{"compound": "Tl3NbSe4", "space_group": "I-43m, no. 217", "method": "G0W0 with spin-orbit coupling", "calculated band gap [eV]": 2.7}
{"compound": "cubic Mg2Ge", "system": "-1% isotropic strain within the (111) plane", "method": "MN12-SX", "calculated band gap [eV]": 0.7, "experiment": "unstrained Mg2Ge (Fm-3m): band gap = 0.74 eV (extrapolated to 0 K)"}
{"compound": "Rb2SiF6", "space_group": "Fm-3m", "method": "DFT-HSE06", "calculated band gap [eV]": 9.6}
{"compound": "Tl3CeF7", "space_group": "Cm", "method": "DFT-HSE06", "calculated band gap [eV]": 2.9}
{"compound": "C13H11N", "space_group": "Pc", "method": "DFT-HSE06", "calculated band gap [eV]": 3.1}
{"compound": "K2GeCl4F2", "space_group": "C2/m, no. 12", "method": "DFT-r2SCAN", "calculated band gap [eV]": 3.6}
{"compound": "Sr2ZrBiO6", "space_group": "P2_1/c, no. 14", "system": "under uniaxial strain of -0.75% in the [010] direction", "method": "DFT-PBEsol", "calculated band gap [eV]": 0.0}
{"compound": "C32H28Br2CuN4", "space_group": "P-1, no. 2", "method": "DFT-HSE06", "calculated band gap [eV]": 2.8}
{"compound": "GaAl2BAs4", "space_group": "Amm2", "method": "DFT-PBEsol", "calculated band gap [eV]": 0.3}
{"compound": "Rb4Tb3NpS8", "space_group": "R-3m, no. 166", "method": "DFT-HSE06", "remark": "4f levels left out", "calculated band gap [eV]": 1.8}
{"compound": "Lu2PbAt2", "space_group": "P-3m1", "method": "DFT-HSE06", "calculated band gap [eV]": 0.4}
{"compound": "Ba2As", "space_group": "I4/mmm, no. 139", "method": "r2SCAN+rVV10", "calculated band gap [eV]": 0.0}